First-principles data

## a-(SiO<sub>2</sub>)<sub>0.913</sub>(Na<sub>2</sub>O)<sub>0.087</sub>
r²SCAN+rVV10 results
remark: a learned potential made the glass; this method failed its lab check; its conductivities tend to be low
Allen–Feldman thermal conductivity κ<sub>AF</sub> at T = 100 K: 0.464 W/m-K
Allen–Feldman thermal conductivity κ<sub>AF</sub> at T = 150 K: 0.638 W/m-K
Allen–Feldman thermal conductivity κ<sub>AF</sub> at T = 200 K: 0.758 W/m-K
Allen–Feldman thermal conductivity κ<sub>AF</sub> at T = 250 K: 0.844 W/m-K
Allen–Feldman thermal conductivity κ<sub>AF</sub> at T = 400 K: 0.997 W/m-K
Allen–Feldman thermal conductivity κ<sub>AF</sub> at T = 500 K: 1.05 W/m-K

## cuspidine-type Ga<sub>2</sub>Pr<sub>4</sub>O<sub>9</sub>, native Pr interstitial (Pr<sub>i</sub>), Δμ at the growth limit of lowest defect ΔH<sub>f</sub>
r²SCAN with HSE06 band edges results
energy of formation for net charge +3 with the electron chemical potential at the VBM: -6.94 eV

## 4H-silicon carbide (P6<sub>3</sub>mc, no. 186), O dopant on a C site adjacent to an O interstitial (O<sub>C</sub>–O<sub>i</sub>)
HSE06 results
E<sub>b</sub> (Fermi level at the valence band maximum, positive means attraction): 0.64 eV
E<sub>b</sub> (Fermi level in the middle of the gap, positive means attraction): 3.32 eV
E<sub>b</sub> (Fermi level at the conduction band minimum, positive means attraction): 3.33 eV
E<sub>b</sub> (neutral pair from neutral constituents, positive means attraction): 4.63 eV

## tetragonal IrNi<sub>2</sub>Mn (I-4m2, no. 119)
r2SCAN results
formation enthalpy: -0.19 eV/atom

## orthorhombic GaCa<sub>2</sub>NaF<sub>8</sub> (Cmmm, no. 65)
r2SCAN results
shortest Ga–F distance: 1.89 Å
shortest Na–F distance: 2.14 Å
shortest Ca–F distance: 2.19 Å

## amorphous Ta2O5, interstitial Cu, mean over sites
HSE06 results
remark: this method failed its lab check; a learned potential made the glass; the carrier often lies away from the defect
transition level ε(+1/0) measured from the VBM: 4.46 eV
transition level ε(+1/0) measured down from the CBM: 0.42 eV
transition level ε(0/−1) measured from the VBM: 4.34 eV
transition level ε(0/−1) measured down from the CBM: 0.54 eV
transition level ε(+1/−1) measured from the VBM: 4.40 eV
transition level ε(+1/−1) measured down from the CBM: 0.48 eV

## cubic aluminum antimonide (AlSb) (F-43m, no. 216), +2% uniaxial deformation along [110]
PBEsol results
energy difference ΔE with respect to the unstrained lattice: 2.721 meV atom⁻¹
tension-positive uniaxial stress: 1.492 GPa

## Au4InGaSn2 (Imma)
r2SCAN results
absorptive part of the interband relative permittivity at 0.5 eV: 80
absorptive part of the interband relative permittivity at 0.75 eV: 32
absorptive part of the interband relative permittivity at 1 eV: 22
absorptive part of the interband relative permittivity at 1.25 eV: 23
absorptive part of the interband relative permittivity at 1.5 eV: 23
absorptive part of the interband relative permittivity at 2 eV: 21

## tetragonal Cu<sub>2</sub>Gd<sub>2</sub>O<sub>2</sub>SeS (P4mm, no. 99)
r2SCAN results
Pugh's ratio B/G: 2.22
longitudinal elastic wave velocity (v<sub>l</sub>): 4.44 km s⁻¹
transverse sound velocity: 2.36 km s⁻¹
v<sub>m</sub>: 2.63 km s⁻¹
θ<sub>Debye</sub>: 310 K
minimum lattice contribution to the thermal conductivity: 0.80 W/m-K

## cubic CrSr<sub>16</sub>Ge<sub>15</sub>O<sub>48</sub> (Fm-3m, no. 225)
r²SCANh results
remark: the magnetic order is undecided
net magnetization: 0.03 μB per atom

## monoclinic NbRhCa<sub>2</sub>O<sub>6</sub> (P2<sub>1</sub>/c, no. 14), at 600 kelvin
r2SCAN results
lattice thermal conductivity: 4.0 W/m-K
κ<sub>L</sub> (isotopically pure): 4.0 W/m-K
lattice thermal conductivity at a grain size of 100 nm: 3.3 W/m-K
lattice component of thermal diffusivity: 1.2 mm²/s
volumetric heat capacity at constant volume: 3.30 MJ/(m³ K)
heat-capacity-weighted anharmonic linewidth-to-frequency ratio in percent: 4.1

## tetragonal In<sub>2</sub>Cs<sub>2</sub>Sb<sub>2</sub>I (I4/mmm, no. 139), (103) surface
r²SCAN+rVV10 results
surface formation energy: 0.32 J/m²

## tetragonal V<sub>2</sub>MgO<sub>4</sub> (I4<sub>1</sub>/a, no. 88)
r²SCAN+U shifted to the HSE06 gap results
refractive index in the long-wavelength limit: 2.07
electronic dielectric constant: 4.29
RI at 589 nm: 2.18
double refraction at long wavelengths: 0.101
Δn at 589 nm: 0.153
Abbe number V<sub>d</sub>: 9.0

## orthorhombic GaPdScY (Amm2, no. 38)
r2SCAN results
remark: metallic, and in good metals electrons carry most of the heat
Pugh's ratio B/G: 3.35
longitudinal elastic wave velocity (v<sub>l</sub>): 4.34 km s⁻¹
transverse sound velocity: 2.00 km s⁻¹
v<sub>m</sub>: 2.26 km s⁻¹
θ<sub>Debye</sub>: 243 K
minimum lattice contribution to the thermal conductivity: 0.61 W/m-K

## orthorhombic CuNi<sub>3</sub> (Imm2, no. 44)
PBEsol results
N(E) within ~0.2 eV of E<sub>F</sub>: 1.319 states/eV per atom
Fermi velocity averaged over the Fermi surface: 2.086 10⁵ m/s
spin polarisation near the Fermi level: -70.01 %
largest atomic spin magnetic moment: 0.530 μB

## cubic Cr<sub>4</sub>VHf (F-43m, no. 216)
r2SCAN results
unscreened intraband plasma energy: 4.42 eV
lowest bulk plasmon energy: 10.35 eV
plasmonic figure of merit −ε′/ε″ at 633 nm: 0.01
solar absorptance of an opaque sample: 36 %
light transmittance τ<sub>v</sub> of a 10 nm layer: 9 %
average interband contribution to Im(ε) in the 800–2500 nm range: 34

## Tl2SrTa2O7 (I4/mmm)
r²SCAN shifted to the HSE06 gap results
refractive index in the long-wavelength limit: 2.21
electronic dielectric constant: 4.90
RI at 589 nm: 2.29
double refraction at long wavelengths: 0.014
Δn at 589 nm: 0.005
Abbe number V<sub>d</sub>: 22

## tetragonal Al<sub>4</sub>CoFe<sub>3</sub> (I4/mmm, no. 139), double counting: fixed, bands: pbesol, kelvin: 600
PBEsol+DMFT at 600 K with a fixed double counting results
share of the density of states projected onto magnetic ions at the poorer gap edge in dynamical mean-field theory (0 if there is no gap or a wide band sets it): 0.00 %

## inverse spinel nickel gallate (P4<sub>1</sub>22, no. 91), at 300 kelvin
r²SCAN+U results
lattice thermal conductivity: 37 W/m-K
κ<sub>L</sub> (isotopically pure): 37 W/m-K
lattice thermal conductivity at a grain size of 100 nm: 12 W/m-K
lattice component of thermal diffusivity: 12 mm²/s
volumetric heat capacity at constant volume: 3.07 MJ/(m³ K)
heat-capacity-weighted anharmonic linewidth-to-frequency ratio in percent: 1.0
lab value: NiGa2O4 (alloy, Fd-3m): thermal conductivity 9 W/(m K) (film, 50 nm, 295 K, time-domain thermoreflectance)

## orthorhombic PdCa<sub>2</sub>N (Cmcm, no. 63)
r2SCAN results
avg. Bader charge (Ca): 1.39 e
avg. Bader charge (Pd): -0.82 e
avg. Bader charge (N): -1.95 e

## rhombohedral LaClAt<sub>2</sub> (R3m, no. 160), biaxial ε<sub>∥</sub> = +2%, (0001) plane
HSE06+D3 results
electron effective mass m*: 0.76 mₑ

## triclinic RuNa<sub>6</sub>F<sub>12</sub> (P-1, no. 2)
r2SCAN results
zz component of the Ru electric-field-gradient tensor in its principal axis system: -1.68 ×10²¹ V/m²
EFG asymmetry parameter η at the Ru site: 0.38
Ru quadrupolar coupling magnitude: 18.7 MHz
highest NQR transition frequency for Ru: 5.45 MHz

## triclinic RuMgLa<sub>2</sub>Sr<sub>2</sub>O<sub>8</sub> (P-1, no. 2), (010) surface, outermost layer a half layer of O, subsurface SrLa, O, O, MgRuO<sub>2</sub>, O, O, SrLa, 2 O, SrLa, O, O, MgRuO<sub>2</sub>, O, O, SrLa, 2 O and SrLa
r2SCAN results
magnetization integrated within the sphere around each topmost Ru atom: 1.45 μB

## CaRhIn4 (Pmma), (101) surface, ending in half a plane of In over Ca
r2SCAN results
average surface stress (f<sub>xx</sub> + f<sub>yy</sub>)/2 (positive in tension): 0.7 N/m